DFT results

With an estimate of Ce³⁺'s light (r2SCAN+U ΔSCF and a learned potential's force constants), we obtain for rhombohedral Ca3 Cl2 Se2 (space group R-3m, #166) an estimated ΔE_Stokes(Ce³⁺) of 0.17 eV and a predicted full width at half maximum of each of the two Ce³⁺ emission sub-bands at 300 K of 157 meV. Calculations on tetragonal La1 Mg2 N4 Ta1 (space group I-42m, #121) with an estimate of Ce³⁺'s light (PBEsol ΔSCF and a learned potential's force constants) yield an estimated ΔE_Stokes(Ce³⁺) of 0.18 eV and a predicted full width at half maximum of each of the two Ce³⁺ emission sub-bands at 300 K of 182 meV.